DFT results

DFT (PBEsol) gives Zr3HfN4 (Cmmm) an average DOS within approximately ±0.2 eV of the Fermi level of 0.332 states/eV per atom, a G_Hill of 160.9 GPa, a Young's modulus E in the Hill approximation of 403.4 GPa, a ν (Hill average) of 0.253, a polycrystalline longitudinal elastic wave velocity vl of 7.351 km/s and a transverse elastic wave velocity in the polycrystal of 4.225 km/s. DFT (r2SCAN) gives zinc-blende boron monophosphide ((001) plane strained biaxially by +2.4%, remaining dimensions unchanged) an effective mass of electrons of 0.31 m₀. When unstrained BP (zincblende, F-43m) is measured, the electron mass is 0.67 m_e (300 K). DFT (PBEsol) gives LiLaMg2 (P4/mmm) a volume of 24.8 Å³ per atom. r²SCAN+rVV10 gives Tl2SnS3 (C2/m) a ρ of 6.36 g/cm^3, an E_compound − E_competing phases of 18 meV per atom and a cohesive energy of 3.40 eV atom⁻¹. As measured, it has a density of 6.3 g/cm³ (monoclinic, calculated from lattice parameters, X-ray density). DFT (PBEsol) predicts that Rb2NaInF6 (Fm-3m) (using the Cs2NaInF6 cell parameters) has a ⟨dNN⟩ of 2.327 Å and a Rb-site bond length averaged over the 12 nearest neighbours of 3.139 Å. DFT (r2SCAN) gives Sr19V12O49 (P3) (without spin polarization) an E_form of -3.08 eV atom⁻¹. DFT (PBEsol) gives rock-salt yttrium monosulphide (ε_biax = -1.6% in the (001) plane) a volume of 19.7 Å³ per atom. In experiments on unstrained YS (Fm-3m), the volume is 20.65 Å³/atom (diffraction). DFT (r2SCAN) gives Li4MoAs3 (C2/m) a ρ of 3.48 g/cm^3, an E_compound − E_competing phases of 78 meV per atom and a cohesive energy of 3.14 eV atom⁻¹. DFT (PBEsol) gives WPt2 (Immm) a ρ of 21.23 g/cm^3, a ⟨dNN⟩ of 2.718 Å, a unit-cell parameter a of 2.759 Å, a b of 3.941 Å, a c of 8.260 Å and a W-site bond length averaged over the 12 nearest neighbours of 2.762 Å. r²SCAN+rVV10, averaged at 300 K gives MgSb2Se4 (Fd-3m) an avg. mh* of 0.65 m₀. DFT (PBE) predicts that TiTc3 (Fm-3m) has an E_form of -0.21 eV atom⁻¹. DFT (r2SCAN) gives ZnPd(CN)4 (P4_2/mcm) a static k value of 3.3.